Simulation summary

- ordered InP0.5As0.5 in P21/m, no. 11: GFN1-xTB (tight binding) elastic-constant Debye temperature T_D 190.8 K
- Sc2InTe2S2 in C2/m, no. 12: PET-OMat-S (machine-learned potential) elastic-constant Debye temperature T_D 187.3 K
- ZrTi3Au4Al4 in C2/m: EAM (force field) (remark: doubtful: it relaxed to a cell whose proportions differ from the given one's by over 8%) elastic-constant Debye temperature T_D 184.5 K
- double perovskite Cs2CuBiCl6 in Fm-3m: DFT-PBEsol elastic-constant Debye temperature T_D 174.9 K, elastic modulus C11 51.33 GPa, elastic modulus C12 24.80 GPa, elastic modulus C13 30.12 GPa, elastic modulus C33 46.30 GPa, elastic modulus C44 13.25 GPa
- CsAuS in Cmcm: DFT-r2SCAN elastic-constant Debye temperature T_D 110.0 K
- Zr2InS4 in P2/m, no. 10: DFT-PBEsol elastic-constant Debye temperature T_D 259.0 K
- Ca2MgTe3 in P-3m1: vdW-DF3-opt2 elastic-constant Debye temperature T_D 256.7 K
- TiZrNi in I4mm, no. 107: DFT-PBEsol elastic-constant Debye temperature T_D 340.6 K
- ordered Zn0.5Hg0.5Se0.25Te0.75 in Pmm2, no. 25: DFT (LDA) elastic-constant Debye temperature T_D 178.9 K
- AuAlSn in P42/mmc, 1 + 1 superlattice: DFT-PBEsol elastic-constant Debye temperature T_D 163.3 K
- D022 titanium trialuminide in I4/mmm, no. 139: DFT-HSE06 elastic-constant Debye temperature T_D 693.8 K [experimental value: Debye temperature 681 K (single crystal, 295 K, from elastic constants, ultrasonic velocities)]
- Hf2Pt2GaBi in P-4m2, no. 115: DFT-r2SCAN elastic-constant Debye temperature T_D 257.2 K
- Cs3Rb2AuBiSb in R3m, no. 160: DFT-HSE06 elastic-constant Debye temperature T_D 103.4 K
- tantalum digermanide in Pnma, no. 62: DFT-r2SCAN elastic-constant Debye temperature T_D 399.0 K
- Sc2SbSe in P4/mmm, no. 123: DFT-PBEsol elastic-constant Debye temperature T_D 339.2 K
- V3In in Cmcm, no. 63: DFT-PBEsol elastic-constant Debye temperature T_D 389.0 K
- Hf2GaC in R3m, no. 160: DFT-HSE06 elastic-constant Debye temperature T_D 403.3 K
- Cd2BeSeTe2 in P3m1, no. 156: DFT-PBEsol elastic-constant Debye temperature T_D 197.3 K
- ordered Mg0.25Cd0.75Te in P-4m2, no. 115: DFT-PBEsol elastic-constant Debye temperature T_D 164.2 K
- Mn3Co2IrSi6 in C2/m, no. 12: DFT-HSE06 elastic-constant Debye temperature T_D 487.1 K
- ordered Hf1.5Ti0.5CN in Pmm2, no. 25: DFT-PBEsol elastic-constant Debye temperature T_D 599.5 K
- BaSr3Si8 in P-3m1: DFT-r2SCAN elastic-constant Debye temperature T_D 392.3 K
- HfZrMo2N4 in P2/m: DFT-PBEsol elastic-constant Debye temperature T_D 673.2 K
- Ta2NbAsP2 in Amm2, no. 38: DFT-PBEsol elastic-constant Debye temperature T_D 458.5 K
- YIr in P63/mmc: DFT-HSE06 (remark: doubtful: it relaxed to a cell whose proportions differ from the given one's by over 8%) elastic-constant Debye temperature T_D 224.1 K
- CdIn4P4S in R3m, no. 160: DFT-PBEsol elastic-constant Debye temperature T_D 279.9 K
- SrAgTeBr in P4/nmm, no. 129, with the lattice vectors of SrAgTeCl: DFT-PBEsol elastic-constant Debye temperature T_D 177.4 K
- SnGePb5Si in P222, no. 16: PET-OMAD-S (machine-learned potential) elastic-constant Debye temperature T_D 133.8 K
- HfWN in P4/nmm: DFT-r2SCAN (remark: doubtful) elastic-constant Debye temperature T_D 446.2 K
- Zn2HfSiO6 in R3, no. 146: DFT-PBEsol elastic-constant Debye temperature T_D 590.9 K
- TiPtAl2 in P4/mmm: DFT-PBEsol elastic-constant Debye temperature T_D 373.6 K
- LaGa6AlN8 in P-42m, no. 111: DFT-PBEsol elastic-constant Debye temperature T_D 467.2 K